Crystal  Space group  System  Method  Remark  Calculated electronic band gap [eV]  measured
HfKO3  C2/c  -  r²SCAN  -  4.1  -
CMn3Sn  Pm-3m  -  r²SCAN  -  0.0  -
wurtzite-stannite Cu2MgS4Si  -  -  DD-r²SCANH with spin-orbit coupling  -  3.5  band gap = 3.2 eV (powder, UV/Vis/NIR diffuse reflectance)
Ir2NbSb2Y  Pmn2_1  -  HSE  -  1.2  -
Li2CdGeSe2S2  P1  -  M06  -  3.9  -
AgSe3SrTm  P2_1/m  -  r²SCAN+rVV10  4f levels left out  1.2  -
Ag2B3Ir4  Amm2  -  r²SCAN  -  0.0  -
Ba2CuO7Si2  P-42_1m  at p = 4 GPa  HSE  -  3.6  -
C26H32N10NiS2  P-1  -  HSE  -  5.0  -
AgCu2Ni  P2/m  biaxially strained by -1% in the (100) plane  HSE  -  0.0  -
P4SeO7  P-1  at 8 GPa  TASK  -  3.6  -
Au2CoPdSn4  C2/m  (010) surface, film thickness 8.3 Å  r²SCAN  -  0.0  -
BiBr6Fr  R-3  biaxially strained by +0.75% in the (11-20) plane  r²SCAN+rVV10  -  0.3  -
Cu2RuTi  P4/mmm  -  HSE  -  0.0  -
SrAl2Si2O8  C2/c  -  HSE  -  6.5  -
AlMo3Pt12  P4/mmm  -  WC  -  0.0  -
Li5Ni4FeO10  C2/m  -  HSE  -  1.9  -
Bi6NpO12  R-3  -  HSE  -  3.2  -
BaGe2O5  Cmce  -  G0W0 with spin-orbit coupling  -  4.6  -
Nb2SiTe4  P-1  -  HSE  -  0.4  Nb2SiTe4 (monoclinic layered, P21/c): band gap = 0.39 eV (77 K, scanning tunnelling spectroscopy)
AsGa3Sb2  P3m1  at p = 6 GPa  r²SCAN+SOC  -  0.0  -
CdInRh  Imma  -  AM05  -  0.0  -
C18H4F4N4Se4  P-1  lattice parameters set to C18H4F4N4S4 values  HSE06+D3  -  2.0  -
Ta6TiV  P4/mmm  -  HSE  -  0.0  -